formula & symmetry & system & theory & remark & result & expt. \\
\hline
C₇H₇BrOS & P2₁2₁2₁, no. 19 & - & r2SCAN+rVV10 shifted to the HSE06 gap & - & energy at which direct absorption first reaches 1 per micrometre 4.66 eV; calculated onset energy in excess of the band gap Eg 0.09 eV; energy at which direct absorption first reaches 10 per micrometre 4.74 eV; direct absorption coefficient at 589 nm 0.00 per μm; η_max of an ideal 0.5 μm thick solar cell (direct transitions only) 0.0 % & - \\
Pt2 Sn1 Te3 & P3̄m1, no. 164 & - & r2SCAN+rVV10 & - & N(EF) including spin-orbit coupling 0.39 per eV per atom & - \\
C22H22Ag2N8O6S2 & P-1 & - & r2SCAN+rVV10 & - & 4d orbital population per Ag atom (occupied states) 9.8; centre of gravity of the occupied Ag 4d states with respect to the top of the valence band -1.89 eV; 2p orbital population per C atom (occupied states) 2.8; centre of gravity of the occupied C 2p states with respect to the top of the valence band -5.04 eV; 2p orbital population per O atom (occupied states) 4.9; centre of gravity of the occupied O 2p states with respect to the top of the valence band -3.38 eV & - \\
1T-ZrS2 & P-3m1 & - & vdW-DF-cx & without LO-TO splitting & highest-frequency Γ mode without LO–TO splitting 324 cm-1 & highest zone-centre phonon 335 cm⁻¹ (Raman at room temperature) \\
B1 Li1 Pt3 & P6̄2m, no. 189 & - & r2SCAN meta-GGA & - & real dielectric function ε1(633 nm) -3.3; imaginary part of the dielectric function at 633 nm 18 & - \\
InGaSb₂(100) [zincblende (110)]/Cu₂HgSiTe₄(103) heterointerface, fit 3 & - & - & r2SCAN+rVV10 with HSE06 band edges & - & valence band offset (InGaSb₂ relative to Cu₂HgSiTe₄) 0.464 eV; conduction band offset (InGaSb₂ relative to Cu₂HgSiTe₄) -0.117 eV & - \\
Ca2 Na3 S6 Sb1 & C2/m, no. 12 & - & r2SCAN meta-GGA & - & effective mass of holes at 16° to the ab-plane normal 1.2 m0; hole mass along the b-axis 2.9 m0; hole band mass in a direction inclined at 16° to [100] 4.6 m0 & - \\
monoclinic arsenic selenide & P2₁/c, no. 14 & - & r2SCAN+rVV10 with HSE06 band edges & - & p-type pinning energy E_pin(p) − E_VBM -0.08 eV; n-type doping limit below the CBM 0.23 eV & - \\
Ca2 Mn2 N3 & C2/m, no. 12 & - & r2SCAN meta-GGA & - & elastic constant C44 40.3 GPa; elastic constant C55 70.5 GPa; elastic constant C66 68.7 GPa; elastic constant C15 -7.4 GPa; elastic constant C25 11.3 GPa; elastic constant C35 10.7 GPa & - \\
CsF(100) covered by BeF₂(101̄1) & - & - & r2SCAN+rVV10 & - & W_sep 0.628 J m⁻²; shortest film–substrate distance 1.48 Å & - \\
Ba2 Ir1 O6 Sr1 & C2/m, no. 12 & 300 K & r2SCAN meta-GGA & - & κ_lat (a axis) 1.1 W/m-K; κph ∥ b 1.0 W/m-K; phonon thermal conductivity parallel to c 1.1 W/m-K & - \\
Ba1 Co1 N1 & Pnma, no. 62 & double counting: following, bands: pbesol, kelvin: 600 & PBEsol+DMFT at 600 K & - & share of the density of states projected onto magnetic ions at the poorer gap edge in dynamical mean-field theory (0 if there is no gap or a wide band sets it) 0.00 % & - \\
AgLaOS(001) covered by Ta₂C(0001) & - & - & r2SCAN+rVV10 & this method failed a lab check: work of separation & W_sep 2.56 J m⁻² & - \\
Cs4 Np1 O5 & I4, no. 79 & - & r2SCAN+rVV10 & - & ΔE_hull 49 meV per atom; cohesive energy per atom 4.55 eV atom⁻¹; mass density 6.09 g/cm^3; formation enthalpy with spin-orbit coupling -2.349 eV atom⁻¹ & - \\
Rh1 Te1 Y2 & R3m, no. 160 & - & r2SCAN+rVV10 & - & Rh-site Vzz 1.08 ×10²¹ V/m²; Rh-site field-gradient asymmetry parameter 0.00; Te-site Vzz 14.6 ×10²¹ V/m²; Te-site field-gradient asymmetry parameter 0.00 & - \\
Ag1 Pd1 Sc1(001) surface & Cmcm, no. 63 & d_slab = 10.7 Å & r2SCAN+SOC & - & WF 3.92 eV & - \\
Sr2GeO2Te2 & C2/m & at 3 GPa & PET-OMAD-S (machine-learned potential) & - & atomic volume 21.2 Å³ per atom & - \\
Au1 P1 Sn3 & P2₁/m, no. 11 & - & r2SCAN+rVV10 & - & N(EF) 0.29 per eV per atom & - \\
ordered Mg₀.₂₅Zn₀.₇₅O & Cm, no. 8 & Mgᵢ & r2SCAN with HSE06 band edges & further charges may be stable & (+2/+1) level relative to the valence band maximum 2.85 eV; (+2/+1) level's depth below the conduction band minimum 0.22 eV; (+1/0) level relative to the valence band maximum 3.02 eV; (+1/0) level's depth below the conduction band minimum 0.05 eV & - \\
B2 Fe5 Y1 & Immm, no. 71 & - & r2SCAN meta-GGA & metallic, and in good metals electrons carry most of the heat & ratio of bulk to shear moduli (K/G) 1.65; vl 6.67 km s⁻¹; S-wave velocity VS 3.86 km s⁻¹; average sound velocity 4.29 km s⁻¹; T_Debye 561 K; κph,min 1.5 W/m-K & - \\
Ba6 Hg2 In3 Zn1 & Immm, no. 71 & - & HSE06 hybrid DFT & - & N(E) within ~0.4 eV of EF 0.676 states/eV per atom; Ba₂ZnIn–Ba₂HgIn mixing energy (Fm3̄m endmembers as reference) -0.009 meV per atom & - \\
As1 Mn2 Na1 O6 & R3, no. 146 & - & r2SCAN+U & - & ΔE_hull 45 meV per atom; mass density 4.77 g/cm^3 & - \\
Mn6 Nb1 Zr5 & Immm, no. 71 & - & r2SCAN meta-GGA & - & plasma energy 3.15 eV; root-mean-square Fermi velocity 2.90 ×10⁵ m/s; resistivity–mean free path product (ρλ) 16.3 ×10⁻¹⁶ Ω m²; lowest plasma frequency ωp 2.54 eV; largest principal value of ωp 3.65 eV; ρ0λ along the best axis 12.4 ×10⁻¹⁶ Ω m² & - \\
La1 Mg14 Ni1 & Amm2, no. 38 & - & r2SCAN meta-GGA & - & NN Mg–Ni separation 2.71 Å; first-neighbor distance r(Mg–Mg) 2.89 Å; NN La–Ni separation 3.10 Å & - \\
Co1 Ir1 Ru4 & Amm2, no. 38 & - & r2SCAN meta-GGA & - & 3d orbital population per Co atom (occupied states) 7.7; Co 3d-band center vs. EF (occupied states) -2.57 eV; 4d orbital population per Ru atom (occupied states) 7.2; Ru 4d-band center vs. EF (occupied states) -3.33 eV; 5d orbital population per Ir atom (occupied states) 7.8; Ir 5d-band center vs. EF (occupied states) -4.03 eV & - \\
Ag1 Al1 Hg2 Te4 & I4̄2m, no. 121 & La_Hg & HSE06 hybrid DFT & - & (+1/0) level relative to the valence band maximum 0.97 eV; (+1/0) level's depth below the conduction band minimum 0.00 eV & - \\
F12 Mn1 Sb2 & P1̄, no. 2 & - & r2SCAN+U+rVV10 & - & DOS effective mass m*_DOS (holes) 17 m0; effective density of states at the valence band edge at room temperature 1.8e+21 cm⁻³; splitting between the top valence band and the next same-spin band 0.02 eV & - \\
Ag1 Bi1 Ca1 S3 & P2₁/m, no. 11 & - & r2SCAN meta-GGA & - & conduction-band effective mass 0.41 m0 & - \\
CuC5NH3I4 & P-1 & - & r2SCAN + spin-orbit coupling & - & valence-band spin-splitting energy 0.00 meV; VB spin-splitting coefficient α 0.00 eV Å; spin splitting ΔCB 0.00 meV; k-linear conduction-band spin-splitting coefficient 0.00 eV Å & - \\
As1 K1 Sn1 & P3m1, no. 156 & - & DFT (PBEsol) & without LO-TO splitting & highest-frequency Γ mode without LO–TO splitting 212 cm-1 & - \\
tin sesquiselenide & P3̄m1, no. 164 & - & HSE06 hybrid DFT & - & calculated fundamental gap including spin–orbit effects 0.00 eV & - \\
Zr2Ti2BiSb & I4mm & - & WC & - & atomic volume 20.9 Å³ per atom & - \\